Simulation summary

Ba2SmInTe5 in Cmc21 by r2SCAN+rVV10 (remark: 4f levels left out) => gap slope with pressure -26.8 meV/GPa, calculated gap slope with log volume 0.86 eV, calculated least direct gap slope with log volume 0.86 eV, hydrostatic bulk modulus 32.0 GPa
Sc₅PdPt₄ in #123 by r²SCAN => formation energy -1.23 eV per atom
Sr₂Ag₄In₃Sn in #115 by r²SCAN => mean Bader charge (Sr) 1.43 e, mean Bader charge (Ag) -0.65 e, mean Bader charge (In) -0.02 e, mean Bader charge (Sn) -0.19 e
Mn3Ta2S8 in Pbam by r²SCAN => nearest neighbours (Mn–S) 2.28 Å, nearest neighbours (Ta–S) 2.47 Å
TeF₄ in #19, holes by r2SCAN+SOC => Seebeck coefficient at 600 K (doping 1e+18 per cm³) 745 μV/K, Seebeck coefficient at 600 K (doping 1e+19 per cm³) 547 μV/K, Seebeck coefficient at 600 K (doping 1e+20 per cm³) 350 μV/K, Seebeck coefficient at 600 K (doping 1e+21 per cm³) 162 μV/K
cubic Sr2NiWO6 in Fm-3m by r2SCAN+U (remark: has imaginary modes; without LO-TO splitting) => highest zone-center phonon 875 cm⁻¹; vs observed: Sr2NiWO6 (I4/m): highest zone-centre phonon = 850 cm⁻¹ (powder, Raman)
beta-K2SO4-type Tl₂SeO₄ by optB86b-vdW => calculated least direct gap 3.15 eV
VCo in #221 by HSE06 => formation energy -0.30 eV per atom
ordered AgGa₀.₅Al₀.₅Se₂ in #82 by r²SCAN => band edge's slope at 300 K (valence edge at a fixed lattice) 0.01 meV/K, band edge's zero point shift (valence edge at a fixed lattice) 29 meV, band edge's shift at 300 K (valence edge at a fixed lattice) 19 meV
Ti₂V₃C₅ in #12 by isotropic Eliashberg theory in r2SCAN => superconducting temperature by isotropic Eliashberg theory 6.3 K
F-43m SiGe(110) on R-3 CaSnO3(10-14) by r2SCAN+rVV10 => work of separation 1.90 J/m², shortest distance across 1.64 Å, interface dipole 1.11 eV
RbO₃ in #14 by r²SCAN => shear modulus 10 GPa, Young's modulus 25 GPa
NbMoTe4 in Pm by r2SCAN+rVV10 => bulk modulus 40 GPa
CsBeBr3 in R3m, Se substituting for Br, 1 in 27 by PBEsol => net spin moment of the cell 1 μB, largest spin moment on one atom 0.375 μB
MoSi2 on AlGaAs2(110) by r2SCAN with HSE06 band edges (remark: this method failed a lab check: a barrier's change between two contacts on one III–V crystal; this method failed a lab check: a barrier's change between two nitrides or other such compounds on Si or Ge) => electron barrier 0.872 eV, hole barrier 0.867 eV
crystalline Mo3AlN4 on amorphous HfO2 with 2 O/nm² between them by r2SCAN with HSE06 band edges (remark: a learned potential made the glass; doubtful) => hole barrier 3.755 eV